crystal, space group, case, measured, theory, remark, result
ZrB, Pnma, -, -, PBE, -, magnetization M 0.00 μB per atom
Co2CrO6, C2/m, -, -, "PET-OMat, quasi-harmonic to first order (on a structure that the potential relaxed and DFT didn't)", -, "direction-averaged linear CTE at 300 K (MLIP) 7.8 ppm/°C; average linear CTE (300–1000 K, MLIP) 10.0 ppm/°C; Grüneisen γ (300 K, ML potential) 1.11"
ScAuGe, "P63mc, No. 186", -4.5% biaxial strain in the (0001) plane, -, AM05, -, strain energy per atom 69.69 meV atom⁻¹; direction-averaged in-plane stress σ_ip (positive for tension) -14.12 GPa
calcium-ferrite-type NaCr2O4, -, -, -, r2SCAN+U, -, maximum on-site magnetic moment 2.19 Bohr magnetons; saturation magnetization 0.85 T; Fermi-level spin polarization magnitude 100 %; magnetic energy difference ΔE = E_other − E_FM (lowest-energy other order) 22 meV per magnetic atom
CdBi2O6, "P-31m, No. 162", -, -, PET-OMat-S (machine-learned potential), -, lowest zone-center optical phonon frequency (negative if imaginary) 65.89 cm-1
Cs3BeH5, "I4/mcm, No. 140", -, -, the Bethe-Salpeter equation (on r2SCAN's bands), -, E_b^BSE (lowest singlet exciton) 0.479 eV
CeTa3O9, "Ima2, No. 46", -, -, r²SCAN, -, mass density 7.55 g/cc; cohesive energy of the solid 7.34 eV/atom
Sc2CdGa, "Fm-3m, No. 225", -, -, r²SCAN, -, mass density 5.60 g/cc; cohesive energy of the solid 3.47 eV/atom; N(E_F) 0.714 per eV per atom
fluorite CdF2, -, on the lattice of CaF2, "unstrained CdF2 (Fm-3m): highest zone-centre phonon 315 cm⁻¹ (300 K, Raman scattering)", LDA, without LO-TO splitting, top zone-centre optical mode 320 cm-1
In4PN3, "P-43m, No. 215", -, -, PBEsol, -, "speed of sound (longitudinal, polycrystalline) 5.143 km/s; transverse wave speed c_T in a polycrystalline solid 2.585 km/s; Debye temperature derived from elastic moduli 331.2 K"
antifluorite Na2Te, -, +0.8% uniaxial strain along [110], -, PBEsol, -, "speed of sound (longitudinal, polycrystalline) 3.442 km/s; transverse wave speed c_T in a polycrystalline solid 1.962 km/s; Debye temperature derived from elastic moduli 205.0 K"
Na2SiO3, Cmc21, -, density 2.614 g/cm³, HSE06, -, calculated smallest direct gap 5.99 eV; mass density 2.62 g/cc; energy relative to competing phases -46 meV atom⁻¹
Sm3ReC, "Pmmm, No. 47", -, -, PBEsol, -, f → unoccupied band transition energy within Hubbard-I 5.1 eV
ZrZn, "Pm-3m, No. 221", -, -, r2SCAN+rVV10, -, heat of formation -0.33 eV/atom
BiAs, "R3m, No. 160", -, -, r2SCAN+rVV10, -, mass density 8.47 g/cc; energy relative to competing phases -50 meV atom⁻¹; cohesive energy of the solid 2.84 eV/atom; N(E_F) 0.02 per eV per atom
NaP, P212121, -, -, HSE06, -, calculated smallest direct gap 1.61 eV
LiPd2Pb, "Fm-3m, No. 225", -, volume 16.26 Å³/atom (diffraction), optB88-vdW, -, atomic volume 17.7 Å³ per atom
Mn5O8, R-3m, "double counting: following, kelvin: 600", -, PBEsol+DMFT at 600 K, -, relative DMFT spectral weight of the magnetic ions at the poorer gap edge (taken as 0 for no gap or a gap set by a wide band) 54 %
ZnPt, P-6m2, on the lattice of LiPt, -, PET-OMat-S (machine-learned potential), -, lowest zone-center optical phonon frequency (negative if imaginary) 118.5 cm-1
Rb3NaBr4, Pm-3m, -, -, WC, doubtful: it includes the strain energy of another functional's geometry, "energy of mixing ΔE_mix (reference states: NaBr and RbBr, both in space group Fm-3m) 45.32 meV atom⁻¹"
YTh2Sb2Te, "P3m1, No. 156", -, -, r²SCAN, -, mass density 8.14 g/cc; energy relative to competing phases 22 meV atom⁻¹; cohesive energy of the solid 5.13 eV/atom; N(E_F) 0.68 per eV per atom
double perovskite Ba2MnWO6, -, -, -, r2SCANh, -, calculated band-gap energy 2.76 eV
Cu2ZnGa, "Pnma, No. 62", -, -, "a learned potential, Reuss's bound at 300 K, on a structure that the potential relaxed and DFT didn't", -, "K_R (300 K, MLIP) 107 GPa"
HgCl2, "Pnma, No. 62", -, density 5.4 g/cm³ (298 K), r2SCAN+D4, -, mass density 5.53 g/cc; energy relative to competing phases -97 meV atom⁻¹
half-Heusler ScNiSb, F-43m, -, "thermal conductivity 8.1 W/(m K) (295 K, measured total)", PBEsol, -, lowest zone-center optical phonon frequency (negative if imaginary) 204.6 cm-1; directionally averaged lattice thermal conductivity κ_L at 300 K 15.28 W m-1 K-1; Tr(κ_L)/3 at 300 K with zero isotopic mass variance 15.76 W m-1 K-1
breithauptite (NiSb), -, -, -, PBEsol, -, electronic density of states near the Fermi level (within about 0.2 eV) 0.503 states/eV per atom; mean Fermi velocity ⟨v_F⟩ 6.212 10⁵ m/s; G_Hill 56.45 GPa; Hill-averaged Young's modulus 147.8 GPa; C11 196.0 GPa; C12 105.4 GPa
NiIrTaTe2, "Pnma, No. 62", -, -, r2SCAN+rVV10, -, mass density 11.10 g/cc; energy relative to competing phases 95 meV atom⁻¹; cohesive energy of the solid 5.57 eV/atom; N(E_F) 0.47 per eV per atom
B5N2P3, "Imm2, No. 44", +2% biaxial strain in the (010) plane, -, PBE, -, strain energy per atom 10.97 meV atom⁻¹; direction-averaged in-plane stress σ_ip (positive for tension) 9.625 GPa
Sc2Hf5O13, "P1, No. 1", -, -, r²SCAN, -, atomic volume 11.3 Å³ per atom
Sb4Se3Te3 (010) surface, "C2/m, No. 12", 8.3 Å film, -, WC, -, calculated smallest valence-to-conduction band gap at the same k-point 0.922 eV
KAgC2O5, "P1, No. 1", -, -, r²SCAN, -, r2SCAN high-frequency relative permittivity 2.66
Bi2Mn2Ru3O13, "Cm, No. 8", -, -, r²SCAN, -, mass density 6.72 g/cc; energy relative to competing phases 115 meV atom⁻¹; cohesive energy of the solid 4.69 eV/atom